First-principles data

crystal  functional  dimensionless electron–phonon coupling λ_el-ph  electron mean free path λ (300 K) [nm]  measured
iridium (Ir)  GGA-PBEsol  0.399  9.082  electron–phonon coupling constant 0.34 (by McMillan's formula, inverted McMillan formula from Tc and the Debye temperature)
CsCl-type ScRu  r²SCAN  0.369  11.04  -